Calculated properties

DFT (PBEsol) run on AgAl2CuTe4 in I-42m finished: C33 = 71.72 GPa, C44 = 27.38 GPa, Poisson's ratio (Voigt–Reuss–Hill average) = 0.332, v_L (polycrystal) = 3.889 km/s, polycrystalline shear wave velocity = 1.949 km/s, Θ_D (elastic) = 213.6 K
r2SCAN meta-GGA run on Ni6PSi2 in P-62m finished: bulk elastic modulus = 213 GPa
PET-OMat-S+D3(BJ) (machine-learned potential) run on C18H22Al2O4Se2 in P-1, at 2 GPa finished: volume = 9.4 A^3/atom; vs experimental value: C18H22Al2O4Se2 (P-1) at ambient pressure: volume 11.39 Å³/atom (163 K, diffraction)
r²SCAN+U+rVV10 run on CuMoTeO6 in P-421m finished: E_above_hull = 58 meV atom⁻¹, crystal density = 5.51 g/cc, ΔE_f with SOC = -1.361 eV per atom
r2SCAN meta-GGA run on Al2Ba3In3 in Cmcm finished: average interband ε₂ between 800 and 2500 nm = 23
r2SCAN meta-GGA run on Ag8Si in I4/mmm finished: plasma frequency ω_p = 6.12 eV, rms band velocity at the Fermi level = 9.73 ×10⁵ m/s, product of resistivity and mean free path = 13.4 ×10⁻¹⁶ Ω m², lowest free-carrier plasma energy = 5.93 eV, maximum plasma frequency = 6.48 eV, figure of merit ρλ along the optimal transport axis = 11.6 ×10⁻¹⁶ Ω m²
HSE06 hybrid DFT run on Be2Pb3S3Se2 in Imm2 finished: computed E_g = 0.25 eV
r2SCAN meta-GGA run on CsHg2Sb2Tl in P-3m1 finished: volume = 36.4 A^3/atom
r2SCAN meta-GGA run on Bi2MnS4 in C2/m, point defect V_Bi^0, Wyckoff position 4i (0.22, 0, 0.37), Bi-rich limit finished: formation energy before relaxation = 3.46 eV, change in total magnetic moment = 1 μB
r²SCAN+rVV10 run on Br12IrTb7 in R-3 finished: volume = 31.2 A^3/atom
rVV10 run on Hf2NbSe2Te4 in P3m1, +1.5% uniaxial strain along [11-20] finished: volume = 28.4 A^3/atom
BEEF-vdW run on SnTi3 in Pm-3m, point defect As_Sn, 1 out of 8 finished: substitution energy E_sub = -0.70 eV
r²SCAN+rVV10 run on CaCdF4 in I41/amd finished: splitting between the lowest and next conduction bands at the conduction band minimum = 3.33 eV, minimum energy spacing between the highest and second-highest valence bands near the band edge = 0.00 eV, minimum eigenvalue of the hole effective-mass tensor = 2.85 m_e, largest principal effective mass of holes = 8.01 m_e, energy separation between the VBM and the opposite-spin valence band edge = 0.00 eV, splitting between the top two valence bands at the VBM = 0.26 eV
r²SCAN+U run on F2MnNiO2 in P2/c finished: 3d-projected electron count per Ni site in the occupied bands = 8.1, occupied Ni 3d band center relative to the valence band maximum = -2.69 eV, 3d-projected electron count per Mn site in the occupied bands = 4.8, occupied Mn 3d band center relative to the valence band maximum = -3.87 eV, 2p-projected electron count per O site in the occupied bands = 4.9, occupied O 2p band center relative to the valence band maximum = -2.83 eV
HISS run on BW in C2/c, point defect Br_B, 1 out of 14 finished: density of electronic states g(E) within roughly 0.4 eV on either side of the Fermi level = 0.259 states/eV per atom
r2SCAN meta-GGA run on Cu2O11Ta4 in C2/c finished: formation energy = -2.60 eV per atom
r2SCAN meta-GGA run on Zr2TcRu in Fm-3m finished: computed E_g = 0.00 eV
r2SCAN meta-GGA run on Ta2FeCo3 in R-3m finished: total DOS at the Fermi energy calculated with SOC = 1.00 per eV per atom, spin-orbit-corrected cohesive energy E_coh = 5.69 eV per atom
DFT (PBEsol) run on F6Li2Pb in R3 finished: modulus of rigidity (Hill average) = 17.94 GPa, Hill Young's modulus E_H = 45.10 GPa, C11 = 64.79 GPa, C12 = 23.91 GPa, C13 = 14.84 GPa
r²SCAN+rVV10 run on (10-11)-oriented BaIn2P2 surface in P6_3/mmc, a half-occupied layer of BaIn2 termination above In, from the bulk band edges finished: CBM depth below vacuum = 1.88 eV
PBE0 run on stillwellite-type BBaO5P finished: formation energy = -2.82 eV per atom
HSE06 hybrid DFT run on InNiPd4 in Cmmm finished: total magnetic moment per atom = 0.17 μB/atom
r2SCAN meta-GGA run on CrEuH5 in Pnma finished: mean atoms-in-molecules (AIM) charge on Eu = 1.56 e, mean atoms-in-molecules (AIM) charge on Cr = 1.18 e, mean atoms-in-molecules (AIM) charge on H = -0.55 e
r2SCAN meta-GGA run on Ba2Nb2O7 in Cmc21, at 300 K finished: 50% quantile of the κ_L-weighted phonon frequency distribution = 79 cm-1, 90% quantile of the κ_L-weighted phonon frequency distribution = 323 cm-1